Task: estimate the hybrid DFT (HSE06) result for tribarium diarsenate (R-3m).
Answer: average volume per atom 15.9 Å³ per atom
As measured, it has a volume of 15.63 Å³/atom (diffraction).

Q: What does DFT (r2SCAN) give for V2Mo6Cr (P-3m1)?
A: The V–Mo nearest-neighbor distance is 2.64 Å, the distance between nearest molybdenum atoms is 2.65 Å and the Mo–Cr nearest-neighbor distance is 2.66 Å.